crystal, symmetry, system, functional, remark, theoretical VBM–CBM gap [eV], expt.
Cd2ZnHg3S3Se3, Cm, -, SOGGA11-X, -, 2.50, -
AlPO4, P6222, -, evGW@r2SCAN, -, 9.83, AlPO4 (phase not stated): optical gap 8.1 eV
Cs2ZnAt4, P21/m, -, r2SCAN+rVV10, -, 2.62, -
Cs2VF2Br4, I4/mmm, -, DFT (PBEsol), -, 0.45, -
MgHfP2, "R-3m, #166", -, hybrid DFT (HSE06), -, 0.00, -
RbScTeS, "R-3m, #166", -, r2SCAN+rVV10, -, 0.30, -
Sn2Si7C(11-20), "R3m, #160", 3.8 Å film, DFT (LDA), -, 0.00, -
Rb2NiWS4, "Fddd, #70", -, r2SCAN+rVV10, -, 0.84, -
NaRaCuF6, "P312, #149", -, hybrid DFT (HSE06), -, 4.22, -
TiNiIrGa, F-43m, -, hybrid DFT (HSE06), -, 1.06, -
Ga11Ti2V11O48, P1, -, hybrid DFT (HSE06), -, 3.24, -
PbSiC2, Pmm2, at 2 GPa, DFT (LDA), -, 0.00, -
CaAg2CuF6, "P21/c, #14", -, hybrid DFT (HSE06), -, 3.97, -
La8NTe3S3, "R-3m, #166", -, r2SCAN+rVV10, -, 0.00, -
AlInSi2S6, "Cm, #8", -, HSEsol, -, 1.90, -
ScAlO3, R3c, -, mBJ, -, 5.85, -
Ac2S2Te, P-3m1, -, TASK, -, 3.64, -
WO2, "C2/c, #15", -, HSE06+D3(BJ), -, 0.00, -
vacancy-ordered double perovskite Rb2TeBr6, "Fm-3m, #225", -, HSE06+D3, -, 2.41, "optical gap 2.07 eV (powder, UV-visible absorption edge)"
MgY5Mn3Ni3, Imm2, -, HISS, -, 0.00, -
ZrSe3, "P21/m, #11", -2% uniaxial strain along [010], HSE06+D3(BJ), -, 0.46, "unstrained ZrSe3 (ZrSe3 type, P21/m): optical gap 1.2 eV (optical absorption)"
SrCo2N2(101), "I4/mcm, #140", 12.1 Å film, DFT (r2SCAN), -, 0.00, -
Cs4PbCl6, R-3c, -, hybrid DFT (HSE06), -, 5.18, optical gap 4.37 eV (optical absorption)
Zn3HgSe2Te2, "Amm2, #38", -, DFT (r2SCAN), -, 0.81, -
Cd2ZnS2Te(010), "Imm2, #44", 6.3 Å film, HSE12+SOC, -, 2.08, -
SrLa2Bi2Mg3O12, "P1, #1", -, r2SCANh, -, 3.35, -
Nd3BeCrS7, "P63, #173", -, hybrid DFT (HSE06), 4f levels left out, 2.11, -
fergusonite LaNbO4, -, -, revPBE, -, 4.13, "band gap 4.35 eV (monoclinic fergusonite, powder, UV-vis diffuse reflectance)"
Ti4VIn3, "P4/mmm, #123", -, DFT (r2SCAN), -, 0.00, -
LaYTi2O5S2, "I4mm, #107", -, DD-r2SCANH with spin-orbit coupling, -, 2.16, -
C11b Cr2Al, -, -, GW (G0W0 from PBEsol), -, 0.00, -
CsHg3Cl7, "C2/m, #12", -, hybrid DFT (HSE06), -, 3.47, -